Computed values

Within r2SCAN, ZnIn4 (space group I4/mmm) is found to have a L* of 97, a CIELAB a* (+ red, − green) of 0.00, a color parameter b* of 0.00 and a C*$_{ab}$ of 0.00.

Within r²SCAN+rVV10 with HSE06 band edges, antisite S on the Hg sublattice (SHg) in ordered Hg$_{0.75}$Cd$_{0.25}$S (space group I$\bar{4}$2m) (site 2a at 0 0 0, in the growth that favours it most) (remark: further charges may be stable) is found to have a formation energy in the +4 charge state with the Fermi level at the valence band maximum of 1.13 eV, a formation energy in the +2 charge state with the Fermi level at the valence band maximum of 0.83 eV, a formation energy in the +1 charge state with the Fermi level at the valence band maximum of 1.06 eV and a formation energy in the 0 charge state with the Fermi level at the valence band maximum of 1.68 eV.

Within r2SCAN, In2O3 (space group P63/mmc) is found to have a ⟨q$_{Bader}$⟩(In) of 1.94 e and a ⟨q$_{Bader}$⟩(O) of -1.30 e.

Within r2SCAN, CoNi$_{3}$ (space group Pmma) is found to have a maximum local magnetic moment of 2.01 μB, a magnetization of 1.11 T, an absolute spin polarisation at the Fermi level of 75 % and a FM stabilisation energy against the most favourable competing order of 76 meV per magnetic atom. In the lab, CoNi3 (alloy, Fm-3m) shows an ordered moment of 1.9 μB (for Co, neutron diffuse scattering). In the lab, CoNi3 (Fm-3m) shows a saturation moment per atom of 0.9 μB (extrapolated to 0 K and infinite field, magnetic induction).

Within HSE06, the B-vacancy pair (BGe–VGe) in zinc blende Si$_{0.5}$Ge$_{0.5}$ (space group F$\bar{4}$3m) (an ordered alloy) (remark: B_Ge–v_Ge(-2) can rearrange into a lower defect; shallow levels aren't counted) is found to have a lowest stable charge state of -2 e.

Ca$_{2}$CoIr$_{3}$Ga$_{4}$ (space group P$\bar{4}$m2) was studied in r2SCAN, where its number of electrons in occupied 3d states per Co atom equals 7.8, its barycentre of the filled part of the Co 3d band referenced to the Fermi energy equals -1.94 eV, its number of electrons in occupied 5d states per Ir atom equals 8.3, its barycentre of the filled part of the Ir 5d band referenced to the Fermi energy equals -2.52 eV, its number of electrons in occupied 4s states per Ga atom equals 1.3 and its barycentre of the filled part of the Ga 4s band referenced to the Fermi energy equals -6.98 eV.

Within PBEsol, Co$_{3}$RhAl$_{4}$ (space group Im$\bar{3}$m) is found to have an electronic density of states near the Fermi level (within about 0.2 eV) of 0.412 states/eV per atom, a modulus of rigidity (Hill average) of 116.5 GPa, an aggregate Young's modulus Y (VRH) of 292.1 GPa, an elastic stiffness coefficient c$_{11}$ of 313.1 GPa, an elastic stiffness coefficient c$_{12}$ of 139.6 GPa and an elastic stiffness coefficient c$_{44}$ of 142.0 GPa.

A neutral N vacancy defect (VN) in Hf$_{7}$Nb$_{2}$N$_{9}$ (space group I4mm) (N-rich) was studied in r2SCAN, where its E$_{form}$ equals 0.15 eV.

Within r²SCAN+rVV10, Ag2Cl8RuTl (space group P2/m, monoclinic) is found to have a magnetic moment per atom of 0.00 μB/atom.

Within r²SCAN+rVV10, Cs$_{3}$Bi$_{2}$Br$_{9}$ (cesium bismuth bromide) (space group P$\bar{3}$m1) is found to have a hole effective mass in the ab plane of 2.4 mₑ and a hole eff. mass (c direction) of 0.64 mₑ.

Within r²SCAN+U, ZnCoF4 (space group P21/c) is found to have a maximum spin moment within an atomic sphere of 2.64 μB and a relative energy of the lowest-lying non-altermagnetic spin structure (lowest altermagnet taken as zero) of -0.5 meV per magnetic atom.

Within r2SCAN, KAgTa$_{2}$Si$_{4}$O$_{14}$ (space group Pc) is found to have a calculated band-gap energy of 4.14 eV.